Formula, Symmetry, Case, Method, Remark, Result, lab value
ramsdellite O₂Ti, -, free holes, HSE06+SOC, -, thermopower S with 1e+18 carriers/cm³ at 600 K 723 uV/K; thermopower S with 1e+19 carriers/cm³ at 600 K 525 uV/K; thermopower S with 1e+20 carriers/cm³ at 600 K 329 uV/K; thermopower S with 1e+21 carriers/cm³ at 600 K 154 uV/K, -
NaNO2, Imm2, -, r2SCAN meta-GGA, -, calculated Eg 2.85 eV, "optical gap = 3.14 eV (293.15 K, optical absorption edge)"
PuI3Br, Imma, -, r²SCAN+rVV10, -, energy above the convex hull 87 meV per atom; energy of cohesion 3.09 eV atom⁻¹; density 5.58 g/cm³; formation energy per atom including spin-orbit coupling -1.192 eV atom⁻¹, -
Co₆NiTi₅, "Immm, orthorhombic", -, MS-PBEl, -, electronic density of states near the Fermi level (within about 0.4 eV) 0.743 states/eV per atom, -
Ga₃S₇, "Cm, monoclinic", -, r²SCAN+rVV10, -, magnetic moment per atom 0.00 Bohr magnetons per atom, -
"ZrSi₂/Si(100) interface, with Te segregated at the interface", -, -, r2SCAN meta-GGA, -, interfacial energy σ 1.01 J m-2, -
In₄S₄Sn, "Pa-3, cubic", 119Sn Mössbauer spectroscopy, r²SCAN+rVV10, -, Sn isomer shift relative to CaSnO₃ or SnO₂ 1.86 mm/s; tin quadrupole splitting Δ 0.01 mm/s; principal EFG component Vzz at the Sn site -0.112 ×10²¹ V/m²; EFG asymmetry (Sn) 0.00, -
Al_Si substitutional defect at the Ti₃SiC₂(0001)//4H-SiC(0001) interface, -, 3.05×10¹⁴/cm², r2SCAN meta-GGA, the cell has a built-in field; a lone dopant may differ; an idealized interface; this method failed its lab check on Si and Ge, n-type SBH 2.09 eV; hole Schottky barrier height 0.51 eV, -
Sc₄Zn₅Zr, "P4/mmm, tetragonal", -, r2SCAN meta-GGA, -, elastic constant C11 122 GPa; elastic constant C12 68.4 GPa; elastic constant C13 70.6 GPa; elastic constant C33 125 GPa; elastic constant C44 76.8 GPa; elastic constant C66 74.2 GPa, -
F₇Tl₄V, "C2/m, monoclinic", -, r²SCAN+U, -, number of electrons in occupied 6s states per Tl atom 1.8; normalized first moment of the occupied Tl 6s projected density of states about the VBM -3.86 eV; number of electrons in occupied 6p states per Tl atom 0.5; normalized first moment of the occupied Tl 6p projected density of states about the VBM -4.30 eV; number of electrons in occupied 3d states per V atom 2.9; normalized first moment of the occupied V 3d projected density of states about the VBM -2.30 eV, -
rhombohedral AgScO₂(01-12) grown on cubic Ge(100), -, -, r²SCAN+rVV10, -, interfacial work of separation 1.08 J m-2; minimum distance across the interface d_min 1.88 Å; interface dipole Δ -0.596 eV, -
Eu₂GeSiZn₂, "P-6m2, hexagonal", -, r2SCAN meta-GGA, -, mean atomic volume 22.4 Å³/atom, -